DFT results

compound  space group  theory  remark  result  experimental value
SnCu2Sb  P-6m2  PET-OMat-S (machine-learned potential)  -  ΔE$_{f}$ 0.00 eV/atom  -
Tm(OH)3  Cc  HSE06  4f levels left out  calculated min. direct gap 6.64 eV  -
brannerite-type ZnV2O6  C2/m  HSE06  -  calculated min. direct gap 3.85 eV  smallest direct gap 2.6 eV (powder, diffuse reflectance)
orthorhombic LuBa₃Sb₂O₉  Immm, orthorhombic  r2SCAN  -  density ρ 7.27 g/cc; E$_{hull}$ (compound itself excluded from the hull) 22 meV/atom; atomization energy per atom 5.44 eV/atom  -